Simulation summary

Crystal & Symmetry & System & observed & Method & Remark & Calculated Eg [eV] \\
\hline
Cu2TiF8 (copper titanium fluoride) & C2/m, #12 & - & - & HSE06 & - & 4.09 \\
AuCu2GaS4 (gold copper gallium sulfide) & I-42m, #121 & +2% biaxial strain parallel to (001), zero out-of-plane strain & - & HSE06 & - & 0.00 \\
lanthanum copper oxyselenide & P4/nmm, #129 & - & band gap = 2.8 eV (powder, diffuse reflectance absorption edge) & revPBE & - & 1.45 \\
LiCN4H2O & P-1, #2 & - & - & HSE06+D3 & - & 5.63 \\
Ga5Al3P8 (gallium aluminum phosphide) & P3m1, #156 & - & - & LAK & - & 2.20 \\
Rb2SeI2Br4 & I4/m, #87 & - & - & HSE06 & - & 1.88 \\
Y6NbO12 (yttrium niobium oxide) & R-3, #148 & - & - & HSE06 & - & 1.72 \\
InGa6As5Sb2 & Imm2 & -1% biaxial strain in the (001) plane & - & r2SCAN+SOC & doubtful: the gap is so narrow that the bands may be crossed or inverted & 0.07 \\
La4N3 (lanthanum nitride) & Pm-3m, #221 & - & - & LAK & - & 0.00 \\
PtSi64 (platinum silicide) & R-3m, #166 & - & - & HSE06 & - & 0.84 \\
Mn3Ni12Ge (manganese nickel germanide) & P4/mmm, #123 & - & - & r2SCAN & - & 0.00 \\
HgSiSe & P2_1/m, #11 & - & - & PBEsol & - & 0.00 \\
Co3PdNi2 intermetallic & P4/mmm, #123 & (110) facet, film thickness 7.1 Å & - & HISS & - & 0.00 \\
In2S3 & C2/m & - & In2S3 (β, I41/amd): band gap = 2.0 eV & HSE06 & - & 1.80 \\
Sr6N3Br2Cl & P-3m1, #164 & - & - & r2SCAN & - & 2.26 \\
NbRu3Ni2Al4 intermetallic & Amm2, #38 & (010) facet, film thickness 6.3 Å & - & r2SCAN & - & 0.00 \\